Calculated properties

- UCm6O12 (R-3, No. 148): r2SCAN shifted to the HSE06 gap refractive index at 589 nm (E ⊥ c) 2.19, RI at 589 nm (along c) 2.16
- HfTaNi4Si4 (Cmmm, No. 65), at 20 GPa: r2SCAN+rVV10 density of electronic states g(E) within roughly 0.2 eV on either side of the Fermi level 0.496 states/eV per atom
- HfZrN2O (I4mm, No. 107), +0.5% [110] uniaxial strain: r²SCAN cell length a 4.007 Å, cell length c 10.92 Å, D_calc 5.943 g/cc, average nearest-neighbor distance ⟨dNN⟩ 2.023 Å, shortest Hf nearest-neighbour distance 1.936 Å, longest Hf–X distance (X = first-shell neighbor) 2.141 Å
- Hg2SnBr6 (P-1): r2SCAN+rVV10 shifted to the HSE06 gap calculated absorption threshold measured from the band-gap energy 0.24 eV, direct absorption edge (α = 10 μm⁻¹) 2.81 eV, coefficient of direct absorption for 589 nm light 0.00 per μm, ideal PCE at 0.5 μm absorber thickness (direct transitions only) 8.4 %
- Ca3InP3 (Pnma, No. 62), missing phosphorus atom (VP), crystallographic site 4c, frac. coords. [0.25, 0.25, 0.63]: DD-RSH-CAM (remark: further charges may be stable) trap level Et − Ev (+3/+1) 0.28 eV, trap depth Ec − Et (+3/+1) 1.55 eV, trap level Et − Ev (+1/0) 1.74 eV, donor ionization energy (+1/0) 0.08 eV
- Mg4RhAg (P4/mmm, No. 123), at 3 GPa: r²SCAN (remark: without LO-TO splitting) highest optical phonon frequency at Γ 357 1/cm
- Cs2Sr2S3 (R-3m, No. 166): optB86b-vdW formation energy per atom -1.7 eV/atom
- CuCrTe2 (R-3m): GGA-PBEsol cell length a 3.955 Å, cell length c 23.08 Å, D_calc 5.907 g/cc, average nearest-neighbor distance ⟨dNN⟩ 2.488 Å, shortest Cu nearest-neighbour distance 2.419 Å, longest Cu–X distance (X = first-shell neighbor) 2.419 Å
- MnRh2Al3 (P4/mmm): r²SCAN m(Mn) 2.95 μB, m(Rh) -0.06 μB
- BiCrO4Cl (C2/m): r²SCAN electron effective mass m* 3.50 m_e
- ZrTiTe4 (P2/m), -2% uniaxial strain along [001]: rVV10 lowest optical phonon frequency at Γ (imaginary shown as negative) 72.55 1/cm
- kingstonite (Rh3S4): r²SCAN (remark: metallic, and in good metals electrons carry most of the heat) Pugh ratio (K/G) 1.97, longitudinal sound velocity 6.41 km/s, shear sound velocity 3.53 km/s, average acoustic velocity 3.93 km/s, characteristic Debye temperature Θ 464 K, κL,min 1.2 W/(m K)
- InAl3SbAs3 (Pm, No. 6): r²SCAN formation energy per atom -0.5 eV/atom
- amorphous Si15Ga10Se75: r2SCAN+D3 (remark: a learned potential made the glass) formation energy per atom (ΔEf) -0.282 eV/atom
- φ-Mn3Al10: r²SCAN shear modulus 70 GPa, tensile modulus 171 GPa
- As2SeTe2 (R-3m, No. 166), in the unit cell of Sc2SeTe2: rVV10 calculated lowest direct bandgap 0.366 eV
- YTiF7 (P2_1/c, No. 14): r²SCAN formation energy relative to the convex hull 0.0 meV per atom, E_coh 5.71 eV/atom, D_calc 3.62 g/cc
- TiPtNi2Al4 (R3m): SevenNet-0 (machine-learned potential) (remark: without LO-TO splitting) highest optical phonon frequency at Γ 321 1/cm
- double perovskite Sr2InTaO6: r²SCAN calculated minimum direct band gap with spin-orbit coupling 4.87 eV [observed: band gap 3.84 eV (powder, diffuse reflectance)]
- Tl2ThU3O12 (R-3m, No. 166): HSE calculated direct band gap 3.84 eV, calculated band gap with SOC 3.23 eV, calculated minimum direct band gap with spin-orbit coupling 3.34 eV
- ZnGeP2 (P-4m2, No. 115): r²SCAN (remark: without LO-TO splitting) highest optical phonon frequency at Γ 379 1/cm [observed: ZnGeP2 (I-42d): highest zone-centre phonon 399 cm⁻¹ (optical phonon spectroscopy)]
- Ba3YRhO6 (R-3c, No. 167): r2SCAN shifted to the HSE06 gap direct absorption edge (α = 1 μm⁻¹) 3.93 eV, calculated absorption threshold measured from the band-gap energy 0.07 eV, direct absorption edge (α = 10 μm⁻¹) 4.15 eV, coefficient of direct absorption for 589 nm light 0.00 per μm, ideal PCE at 0.5 μm absorber thickness (direct transitions only) 0.1 %
- ScZrTe (P4/nmm, No. 129): r²SCAN formation energy per atom -0.8 eV/atom
- FeAsS (P21/c), (100) surface, ending in S over Fe: r²SCAN direction-averaged surface stress (tensile positive) -0.9 N/m
- AgPdF5 (Immm, No. 71), (110) slab, outermost layer F, subsurface AgPdF2: r²SCAN work function Φ 7.1 eV
- Y4P3 (R-3m, No. 166): optB86b-vdW sliding energy barrier 13.04 meV/Å^2, interlayer sliding barrier (at the harder gap if there are two) 13.04 meV/Å^2
- Sc11Nb3O24 (P1), electrons: HSE06+SOC (remark: The electrons are so heavy that they may hop rather than move in bands, which the calculation assumes) largest ratio of power factor to scattering time at 300 K 3.2 ×10¹⁰ W/(m K² s), largest ratio of power factor to scattering time at 600 K 3.0 ×10¹⁰ W/(m K² s), largest ratio of power factor to scattering time at 900 K 2.5 ×10¹⁰ W/(m K² s)
- SrS3 (Aea2, No. 41), ε_biax = +2.4% in the (001) plane: vdW-DF3-opt1 directionally averaged hole effective mass (harmonic mean) 0.738 m_e
- Cd5OS4 (I-4m2): GGA-PBEsol (remark: doubtful) direction-averaged optical dielectric constant 6.969, orientation-averaged phonon thermal conductivity at 300 K 6.235 W/(m K), κL (⊥ c, 300 K) 7.100 W/(m K), average κL at 300 K (isotopically pure) 6.424 W/(m K), directionally averaged long-wavelength refractive index 2.640
- CeAgCd2 (Pm-3m, No. 221): GGA-PBEsol density of electronic states g(E) within roughly 0.4 eV on either side of the Fermi level 2.488 states/eV per atom, near-EF spin polarization 56.28 %, largest local magnetic moment (spin contribution) 1.130 μB, E − E(Fm-3m ordering) 53.66 meV per atom
- SrZrSi2O7 (P2_1/c, No. 14): r2SCAN shifted to the HSE06 gap long-wavelength limit of the optical refractive index n∞ 1.71, ε∞ 2.94, n(589 nm) 1.73, long-wavelength Δn 0.008, optical birefringence at 589 nm 0.008, Abbe value 56
- Tl2PbS2 (R-3m, No. 166): r2SCAN+rVV10 formation energy per atom -0.5 eV/atom